Calculated properties

We ran r²SCAN on Eu1 H6 Ir1 K1 in F-43m and found that its rigidity modulus is 21 GPa and its Young's modulus is 54 GPa. When the platinum aluminum chromium oxide Pt<sub>2</sub>AlCrO<sub>8</sub> in No. 71 is calculated with r2SCAN+U, the rigidity modulus is 107 GPa and the Young's modulus is 279 GPa. We ran r²SCAN on ordered TiIn<sub>0.2</sub>Al<sub>0.8</sub> in No. 123 and found that its rigidity modulus is 71.0 GPa, its Young's modulus is 177 GPa, its Poisson's ratio is 0.25, its theoretical density is 4.61 g cm⁻³, its hydrostatic bulk modulus is 118 GPa and its universal anisotropic index is 0.91. When intermetallic Y<sub>10</sub>IrAl<sub>3</sub> in No. 194 is calculated with r²SCAN, the rigidity modulus is 22.4 GPa, the Young's modulus is 59.2 GPa, the Poisson's ratio is 0.32, the theoretical density is 4.98 g cm⁻³, the hydrostatic bulk modulus is 55.0 GPa and the universal anisotropic index is 0.49. We ran r²SCAN on C49 HfSi<sub>2</sub> and found that its rigidity modulus is 102 GPa, its Young's modulus is 244 GPa, its Poisson's ratio is 0.20, its theoretical density is 8.02 g cm⁻³, its hydrostatic bulk modulus is 132 GPa and its universal anisotropic index is 0.31. In experiments on HfSi2 (Cmcm), the density is 7.981 g/cm³ (X-ray). When LaCoO3 in P21/m is calculated with r2SCAN+U, the rigidity modulus is 80 GPa and the Young's modulus is 207 GPa. Measurements on LaCoO3 (R-3c) find a Young's modulus of 83 GPa (ceramic). We ran r²SCAN on Ba<sub>3</sub>O<sub>9</sub>Te<sub>2</sub> in No. 194 and found that its rigidity modulus is 35.8 GPa, its Young's modulus is 92.8 GPa, its Poisson's ratio is 0.30, its theoretical density is 6.27 g cm⁻³, its hydrostatic bulk modulus is 75.1 GPa and its universal anisotropic index is 0.43. When intermetallic La<sub>2</sub>Ni<sub>16</sub>In in No. 160 is calculated with r²SCAN, the rigidity modulus is 65.6 GPa, the Young's modulus is 172 GPa, the Poisson's ratio is 0.31, the theoretical density is 8.85 g cm⁻³, the hydrostatic bulk modulus is 152 GPa and the universal anisotropic index is 0.18. We ran r²SCAN on Sc2Au3In in P-3m1 and found that its rigidity modulus is 28.8 GPa, its Young's modulus is 79.3 GPa, its Poisson's ratio is 0.38, its theoretical density is 11.4 g cm⁻³, its hydrostatic bulk modulus is 107 GPa and its universal anisotropic index is 2.2. When intermetallic Mg<sub>2</sub>AgGa<sub>2</sub>Al<sub>2</sub> in No. 12 is calculated with r²SCAN, the rigidity modulus is 13.5 GPa, the Young's modulus is 37.6 GPa, the Poisson's ratio is 0.39, the theoretical density is 4.32 g cm⁻³, the hydrostatic bulk modulus is 50.6 GPa and the universal anisotropic index is 5.7. When Mo4Ir5Zn in P4/mmm is calculated with r²SCAN, the rigidity modulus is 167 GPa, the Young's modulus is 422 GPa, the Poisson's ratio is 0.27, the theoretical density is 16.1 g cm⁻³, the hydrostatic bulk modulus is 301 GPa and the universal anisotropic index is 0.49. When intermetallic La<sub>5</sub>AuZn<sub>4</sub> in No. 123 is calculated with r²SCAN, the rigidity modulus is 25.5 GPa, the Young's modulus is 66.0 GPa, the Poisson's ratio is 0.29, the theoretical density is 7.22 g cm⁻³, the hydrostatic bulk modulus is 53.1 GPa and the universal anisotropic index is 0.41. When F<sub>4</sub>Si in No. 60 is calculated with r²SCAN, the rigidity modulus is 5 GPa and the Young's modulus is 13 GPa. When OSeZn<sub>2</sub> in No. 122 is calculated with r²SCAN, the rigidity modulus is 35 GPa and the Young's modulus is 95 GPa. We ran r²SCAN on intermetallic BaMgZn<sub>2</sub> in No. 62 and found that its rigidity modulus is 14.5 GPa, its Young's modulus is 38.0 GPa, its Poisson's ratio is 0.31, its theoretical density is 4.51 g cm⁻³, its hydrostatic bulk modulus is 32.6 GPa and its universal anisotropic index is 0.45. When α-O<sub>7</sub>Si<sub>2</sub>Y<sub>2</sub> is calculated with r²SCAN, the rigidity modulus is 55.8 GPa, the Young's modulus is 148 GPa, the Poisson's ratio is 0.32, the theoretical density is 4.37 g cm⁻³, the hydrostatic bulk modulus is 135 GPa and the universal anisotropic index is 1.1. Experimentally, O7Si2Y2 (P-1) has a density of 4.18 g/cm³ (α, theoretical (X-ray) density). Experimentally, O7Si2Y2 (C2/m) has a shear modulus of 65 GPa, a Young's modulus of 170 GPa and a Poisson's ratio of 0.32. Experimentally, O7Si2Y2 (γ, P21/c) has a bulk modulus of 112 GPa (ceramic). We ran r²SCAN on the yttrium ruthenium rhodium germanide YRuRhGe<sub>2</sub> in No. 119 and found that its rigidity modulus is 76.3 GPa, its Young's modulus is 195 GPa, its Poisson's ratio is 0.28, its theoretical density is 8.31 g cm⁻³, its hydrostatic bulk modulus is 147 GPa and its universal anisotropic index is 0.14. When the calcium zinc nitride Ca<sub>2</sub>ZnN<sub>2</sub> in No. 139 is calculated with r²SCAN, the rigidity modulus is 48.9 GPa, the Young's modulus is 124 GPa, the Poisson's ratio is 0.27, the theoretical density is 3.61 g cm⁻³, the hydrostatic bulk modulus is 86.5 GPa and the universal anisotropic index is 1.0. When RhSbTe in No. 198 is calculated with r²SCAN, the rigidity modulus is 72.7 GPa, the Young's modulus is 180 GPa, the Poisson's ratio is 0.24, the theoretical density is 8.73 g cm⁻³, the hydrostatic bulk modulus is 113 GPa and the universal anisotropic index is 0.18. Experiment gives RhSbTe (pyrite type) a density of 8.96 g/cm³ (298 K, X-ray density). We ran r²SCAN on the strontium iridium platinum germanide Sr<sub>2</sub>Ir<sub>3</sub>PtGe<sub>4</sub> in No. 115 and found that its rigidity modulus is 35.2 GPa, its Young's modulus is 96.9 GPa, its Poisson's ratio is 0.38, its theoretical density is 10.9 g cm⁻³, its hydrostatic bulk modulus is 132 GPa and its universal anisotropic index is 0.94. When intermetallic Sc<sub>5</sub>WRu<sub>6</sub> in No. 65 is calculated with r²SCAN, the rigidity modulus is 85.5 GPa, the Young's modulus is 221 GPa, the Poisson's ratio is 0.29, the theoretical density is 8.79 g cm⁻³, the hydrostatic bulk modulus is 175 GPa and the universal anisotropic index is 0.27. When CK<sub>2</sub>N<sub>2</sub> in No. 12 is calculated with r²SCAN, the rigidity modulus is 14.2 GPa, the Young's modulus is 37.4 GPa, the Poisson's ratio is 0.32, the theoretical density is 2.19 g cm⁻³, the hydrostatic bulk modulus is 33.9 GPa and the universal anisotropic index is 2.1. We ran r²SCAN on CuSScSe in No. 12 and found that its rigidity modulus is 34.4 GPa, its Young's modulus is 88.3 GPa, its Poisson's ratio is 0.29, its theoretical density is 4.65 g cm⁻³, its hydrostatic bulk modulus is 67.0 GPa and its universal anisotropic index is 0.70. When La5Te3 in Pnma is calculated with r²SCAN, the rigidity modulus is 22 GPa and the Young's modulus is 57 GPa. We ran r²SCAN on Mg8Au2In3 in Cmmm and found that its rigidity modulus is 21.8 GPa, its Young's modulus is 56.8 GPa, its Poisson's ratio is 0.31, its theoretical density is 5.18 g cm⁻³, its hydrostatic bulk modulus is 48.5 GPa and its universal anisotropic index is 0.61. When intermetallic Pd<sub>9</sub>Ga<sub>2</sub>Bi in No. 123 is calculated with r²SCAN, the rigidity modulus is 43.0 GPa, the Young's modulus is 119 GPa, the Poisson's ratio is 0.38, the theoretical density is 11.7 g cm⁻³, the hydrostatic bulk modulus is 164 GPa and the universal anisotropic index is 1.2. When C4H2CdN2O2 in C2/c is calculated with r2SCAN+rVV10, the rigidity modulus is 10.0 GPa, the Young's modulus is 27.7 GPa, the Poisson's ratio is 0.39, the theoretical density is 3.25 g cm⁻³, the hydrostatic bulk modulus is 33.1 GPa and the universal anisotropic index is 17. When In<sub>2</sub>Se<sub>2</sub>Te in No. 12 is calculated with r2SCAN+rVV10, the rigidity modulus is 13.7 GPa, the Young's modulus is 34.9 GPa, the Poisson's ratio is 0.27, the theoretical density is 5.86 g cm⁻³, the hydrostatic bulk modulus is 19.7 GPa and the universal anisotropic index is 2.6. We ran r2SCAN+U+rVV10 on the lithium manganese chloride Li<sub>4</sub>Mn<sub>3</sub>Cl<sub>10</sub> in No. 12 and found that its rigidity modulus is 17 GPa and its Young's modulus is 42 GPa. When intermetallic SrPtIn<sub>4</sub> in No. 63 is calculated with r²SCAN, the rigidity modulus is 30.3 GPa, the Young's modulus is 77.9 GPa, the Poisson's ratio is 0.29, the theoretical density is 8.34 g cm⁻³, the hydrostatic bulk modulus is 60.8 GPa and the universal anisotropic index is 0.62. We ran r2SCAN+rVV10 on Ba3Si2P4 in C2/c and found that its rigidity modulus is 20.8 GPa, its Young's modulus is 54.7 GPa, its Poisson's ratio is 0.32, its theoretical density is 4.11 g cm⁻³, its hydrostatic bulk modulus is 44.7 GPa and its universal anisotropic index is 1.9. When Ca3Ga2GeSi in Imm2 is calculated with r²SCAN, the rigidity modulus is 40.8 GPa, the Young's modulus is 97.9 GPa, the Poisson's ratio is 0.20, the theoretical density is 3.60 g cm⁻³, the hydrostatic bulk modulus is 53.2 GPa and the universal anisotropic index is 0.28.